{"compound": "diamond-cubic Ge", "method": "SCAN", "volume per atom [A^3/atom]": 22.7, "experiment": "volume = 22.63 Å³/atom (298 K, diffraction)"}